- Li2TaNbO6 (R3), at 300 K: r²SCAN median phonon mean free path for heat conduction 20 nm, median group velocity of heat-carrying phonons 3.3 km s⁻¹, median τ of heat-carrying phonons 5.6 ps
- Li2UO4 (I4/mmm): revTPSS hole eff. mass (directional harmonic avg.) 3.680 m_0
- V2B3(010) on an AlGaN2(010) [wurtzite (10-10)] substrate: r²SCAN+rVV10 (remark: this method failed a lab check: work of separation) separation work 3.02 J/m²
- BaCuGa(211) surface (Pnma): r²SCAN work function φ 2.33 eV
- KCoFe2Cl8 (P1): r²SCAN+U+rVV10 shifted to the HSE06 gap index of refraction at 47° to the b-axis for a wavelength of 589 nm 1.90, RI at 589 nm (vibration direction 43° from a) 1.91, n(589 nm) at 40° from c 1.92
- CsZnAs (P-6m2): r²SCAN+rVV10 shifted to the HSE06 gap no(589 nm) 3.44, refractive index nc at 589 nm 2.68
- InPO4(001) on a Cu3TaS4(110) substrate: r²SCAN+rVV10 shortest nearest-neighbor distance across the interface 1.86 angstrom, interfacial dipole -0.82 eV
- (NH4)2Zn2P6O18·8H2O (P-1): r²SCAN+rVV10 atomic volume 9.3 Å3/atom; vs observed: volume 9.66 Å³/atom (diffraction)
- LaYCo (Cm): r²SCAN cobalt 3d occupation number per atom 7.8, mean energy of the filled cobalt 3d states measured from the Fermi level -1.84 eV
- K2NiF4-type Ba2RuO4 (I4/mmm): PBEsol+DMFT at 600 K percentage of magnetic-ion-derived states at the poorer edge of the DMFT gap Eg, reported as 0 if Eg is zero or set by a wide band 0.00 %
- hexagonal GaTe, F_Te defect: r²SCAN+rVV10 with HSE06 band edges donor level (+/0) above Ev 0.09 eV, donor ionization energy (+/0) 0.81 eV, acceptor ionization energy (0/-) 0.17 eV, acceptor level (0/-) below Ec 0.72 eV
- Cd6HgSe3Te4 (R3m): Stillinger-Weber (force field) (remark: without LO-TO splitting) highest phonon wavenumber at q = 0 (without LO–TO splitting) 243 cm⁻¹
- orthorhombic AgInS2, T/K = 300: r²SCAN median phonon mean free path for heat conduction 31 nm, median group velocity of heat-carrying phonons 1.5 km s⁻¹, median τ of heat-carrying phonons 20 ps
- Ag2HfTe3 (C2/m): r²SCAN+rVV10 atomic volume 27.5 Å3/atom
- KNaSO4 (P-3m1): r²SCAN Vzz at the K nucleus -0.27 ×10²¹ V/m², EFG asymmetry (K) 0.00, K quadrupolar coupling constant CQ (absolute value) 0.396 MHz, highest nuclear quadrupole resonance frequency of potassium 0.198 MHz, Vzz at the S nucleus -1.84 ×10²¹ V/m², EFG asymmetry (S) 0.00
- Pb31TeSe32 (Cm): HSEsol atomic volume 28.5 Å3/atom